DFT results

LaNi₂Ge₂ (#129)
functional: r2SCAN meta-GGA
energy above hull: 0.0 meV/atom
cohesive energy: 4.90 eV/atom
states at Fermi level: 0.65 per eV per atom
unenhanced Sommerfeld coefficient: 7.65 mJ/(mol K²)
density: 7.81 g/cm³
experiment: LaNi2Ge2 (I4/mmm): Sommerfeld coefficient 12.4 mJ/(mol K²) (from 2.93 to 6.41 K, from the heat capacity, on a polycrystal)

La₄ThP₅ (#87)
functional: r²SCAN+rVV10
energy above hull: 3 meV/atom
cohesive energy: 5.93 eV/atom
states at Fermi level: 0.22 per eV per atom
unenhanced Sommerfeld coefficient: 5.3 mJ/(mol K²)
density: 5.79 g/cm³
formation energy with spin-orbit coupling: -1.830 eV/atom

Y2ZnTe (R-3m)
functional: r²SCAN+rVV10
energy above hull: 89 meV/atom
cohesive energy: 4.13 eV/atom
states at Fermi level: 0.63 per eV per atom
unenhanced Sommerfeld coefficient: 5.96 mJ/(mol K²)
density: 5.69 g/cm³
formation energy with spin-orbit coupling: -0.907 eV/atom

Rb7Au4H (C2/m)
functional: r2SCAN meta-GGA
energy above hull: 34 meV/atom
cohesive energy: 2.01 eV/atom
states at Fermi level: 0.51 per eV per atom
unenhanced Sommerfeld coefficient: 14.5 mJ/(mol K²)
density: 4.87 g/cm³
formation energy with spin-orbit coupling: -0.204 eV/atom

Au2HfIn (P4/mmm)
functional: r2SCAN meta-GGA
energy above hull: 120 meV/atom
cohesive energy: 4.29 eV/atom
states at Fermi level: 0.42 per eV per atom
unenhanced Sommerfeld coefficient: 3.96 mJ/(mol K²)
density: 14.55 g/cm³
formation energy with spin-orbit coupling: -0.398 eV/atom

Sc₂Ir₅SiB₂ (#127)
functional: r2SCAN meta-GGA
energy above hull: 0.0 meV/atom
cohesive energy: 7.00 eV/atom
states at Fermi level: 0.24 per eV per atom
unenhanced Sommerfeld coefficient: 5.6 mJ/(mol K²)
density: 13.94 g/cm³
formation energy with spin-orbit coupling: -0.902 eV/atom

cubic Laves phase PrMg₂
functional: r2SCAN meta-GGA
energy above hull: 7 meV/atom
states at Fermi level: 0.91 per eV per atom
unenhanced Sommerfeld coefficient: 6.42 mJ/(mol K²)
density: 3.80 g/cm³

Ti2PdAl3 (P63/mmc)
functional: r2SCAN meta-GGA
energy above hull: 0.0 meV/atom
cohesive energy: 4.67 eV/atom
states at Fermi level: 0.52 per eV per atom
unenhanced Sommerfeld coefficient: 7.32 mJ/(mol K²)
density: 4.98 g/cm³

CaPd₂Sb₂ (#139)
functional: r2SCAN meta-GGA
energy above hull: 48 meV/atom
cohesive energy: 3.81 eV/atom
states at Fermi level: 0.35 per eV per atom
unenhanced Sommerfeld coefficient: 4.10 mJ/(mol K²)
density: 7.21 g/cm³
formation energy with spin-orbit coupling: -0.725 eV/atom

Y3Sc4 (C2/m)
functional: r2SCAN meta-GGA
energy above hull: 104 meV/atom
cohesive energy: 3.96 eV/atom
states at Fermi level: 1.07 per eV per atom
unenhanced Sommerfeld coefficient: 17.64 mJ/(mol K²)
density: 3.69 g/cm³

VNiGe (Pnma)
functional: r2SCAN meta-GGA
energy above hull: 0.0 meV/atom
cohesive energy: 4.80 eV/atom
states at Fermi level: 0.15 per eV per atom
unenhanced Sommerfeld coefficient: 1.05 mJ/(mol K²)
density: 7.66 g/cm³

Sc2Cr2Co15 (R-3m)
functional: r2SCAN meta-GGA
energy above hull: 64 meV/atom
cohesive energy: 4.55 eV/atom
states at Fermi level: 0.88 per eV per atom
unenhanced Sommerfeld coefficient: 39.5 mJ/(mol K²)
density: 7.63 g/cm³

V₃Mn₄Ge (#47)
functional: r2SCAN meta-GGA
energy above hull: 0.0 meV/atom
cohesive energy: 4.10 eV/atom
states at Fermi level: 0.31 per eV per atom
unenhanced Sommerfeld coefficient: 5.76 mJ/(mol K²)
density: 6.72 g/cm³

Ag₃Sb₄Te₈ (#12)
functional: r²SCAN+rVV10
energy above hull: 45 meV/atom
cohesive energy: 2.78 eV/atom
states at Fermi level: 0.45 per eV per atom
unenhanced Sommerfeld coefficient: 15.8 mJ/(mol K²)
density: 6.97 g/cm³
formation energy with spin-orbit coupling: -0.062 eV/atom

Ba₃GaBi (#12)
functional: r²SCAN+rVV10
energy above hull: 90 meV/atom
cohesive energy: 3.18 eV/atom
states at Fermi level: 0.19 per eV per atom
unenhanced Sommerfeld coefficient: 2.30 mJ/(mol K²)
density: 5.48 g/cm³
formation energy with spin-orbit coupling: -0.727 eV/atom

MgHf2C (R-3m)
functional: r2SCAN meta-GGA
energy above hull: 29 meV/atom
cohesive energy: 6.07 eV/atom
states at Fermi level: 0.49 per eV per atom
unenhanced Sommerfeld coefficient: 4.64 mJ/(mol K²)
density: 9.06 g/cm³
formation energy with spin-orbit coupling: -0.556 eV/atom

Pd₈Bi₂P (#71)
functional: r2SCAN meta-GGA
energy above hull: 43 meV/atom
cohesive energy: 4.01 eV/atom
states at Fermi level: 0.37 per eV per atom
unenhanced Sommerfeld coefficient: 9.7 mJ/(mol K²)
density: 11.62 g/cm³
formation energy with spin-orbit coupling: -0.264 eV/atom

Ni₆PdAl (#123)
functional: r2SCAN meta-GGA
energy above hull: 96 meV/atom
cohesive energy: 4.62 eV/atom
states at Fermi level: 0.94 per eV per atom
unenhanced Sommerfeld coefficient: 17.60 mJ/(mol K²)
density: 8.87 g/cm³

BaInAl (#12)
functional: r2SCAN meta-GGA
energy above hull: 10 meV/atom
cohesive energy: 3.14 eV/atom
states at Fermi level: 0.13 per eV per atom
unenhanced Sommerfeld coefficient: 0.96 mJ/(mol K²)
density: 5.16 g/cm³

Ca₃AuSn₃Ge₂ (#189)
functional: r2SCAN meta-GGA
energy above hull: 69 meV/atom
cohesive energy: 3.59 eV/atom
states at Fermi level: 0.37 per eV per atom
unenhanced Sommerfeld coefficient: 7.92 mJ/(mol K²)
density: 6.13 g/cm³
formation energy with spin-orbit coupling: -0.569 eV/atom

Sr2Ir4Ge3Sb (P-4m2)
functional: r2SCAN meta-GGA
energy above hull: 72 meV/atom
cohesive energy: 5.25 eV/atom
states at Fermi level: 0.45 per eV per atom
unenhanced Sommerfeld coefficient: 10.6 mJ/(mol K²)
density: 10.89 g/cm³
formation energy with spin-orbit coupling: -0.602 eV/atom

YAuSb₂ (#129)
functional: r2SCAN meta-GGA
energy above hull: 65 meV/atom
cohesive energy: 3.87 eV/atom
states at Fermi level: 0.31 per eV per atom
unenhanced Sommerfeld coefficient: 2.88 mJ/(mol K²)
density: 9.07 g/cm³
formation energy with spin-orbit coupling: -0.713 eV/atom

Ba₃SrAg₄ (#6)
functional: r2SCAN meta-GGA
energy above hull: 4 meV/atom
cohesive energy: 2.69 eV/atom
states at Fermi level: 0.66 per eV per atom
unenhanced Sommerfeld coefficient: 12.48 mJ/(mol K²)
density: 5.52 g/cm³

Y₂Zr₃Rh₂ (#12)
functional: r2SCAN meta-GGA
energy above hull: 57 meV/atom
cohesive energy: 5.68 eV/atom
states at Fermi level: 0.95 per eV per atom
unenhanced Sommerfeld coefficient: 15.68 mJ/(mol K²)
density: 6.82 g/cm³

SrNiRhSb₂ (#129)
functional: r2SCAN meta-GGA
energy above hull: 0.0 meV/atom
cohesive energy: 4.08 eV/atom
states at Fermi level: 0.59 per eV per atom
unenhanced Sommerfeld coefficient: 6.95 mJ/(mol K²)
density: 7.72 g/cm³
formation energy with spin-orbit coupling: -0.683 eV/atom

TaNbRu₂ (#123)
functional: r2SCAN meta-GGA
energy above hull: 43 meV/atom
cohesive energy: 7.07 eV/atom
states at Fermi level: 0.82 per eV per atom
unenhanced Sommerfeld coefficient: 7.72 mJ/(mol K²)
density: 12.46 g/cm³
formation energy with spin-orbit coupling: -0.335 eV/atom

La₁₄MgBi (#123)
functional: r2SCAN meta-GGA
energy above hull: 32 meV/atom
cohesive energy: 3.85 eV/atom
states at Fermi level: 0.97 per eV per atom
unenhanced Sommerfeld coefficient: 36.6 mJ/(mol K²)
density: 6.35 g/cm³
formation energy with spin-orbit coupling: -0.154 eV/atom

La₂Pd₅Zn₅ (#47)
functional: r2SCAN meta-GGA
energy above hull: 13 meV/atom
cohesive energy: 3.65 eV/atom
states at Fermi level: 0.55 per eV per atom
unenhanced Sommerfeld coefficient: 15.6 mJ/(mol K²)
density: 8.70 g/cm³

La₅Te₅S (#12)
functional: r²SCAN+rVV10
energy above hull: 60 meV/atom
cohesive energy: 5.26 eV/atom
states at Fermi level: 0.46 per eV per atom
unenhanced Sommerfeld coefficient: 11.8 mJ/(mol K²)
density: 5.95 g/cm³
formation energy with spin-orbit coupling: -1.911 eV/atom

Y₁₀Au₃As₈O₁₀ (#79)
functional: r2SCAN meta-GGA
energy above hull: 1 meV/atom
cohesive energy: 5.80 eV/atom
states at Fermi level: 0.05 per eV per atom
unenhanced Sommerfeld coefficient: 3.7 mJ/(mol K²)
density: 6.57 g/cm³
formation energy with spin-orbit coupling: -2.486 eV/atom

La2Ir4InGe3 (P-4m2)
functional: r2SCAN meta-GGA
energy above hull: 27 meV/atom
cohesive energy: 5.82 eV/atom
states at Fermi level: 0.61 per eV per atom
unenhanced Sommerfeld coefficient: 14.3 mJ/(mol K²)
density: 11.81 g/cm³
formation energy with spin-orbit coupling: -0.773 eV/atom

HgSn₄Se₈ (#166)
functional: r²SCAN+rVV10
energy above hull: 28 meV/atom
cohesive energy: 3.18 eV/atom
states at Fermi level: 0.24 per eV per atom
unenhanced Sommerfeld coefficient: 7.4 mJ/(mol K²)
density: 6.26 g/cm³
formation energy with spin-orbit coupling: -0.387 eV/atom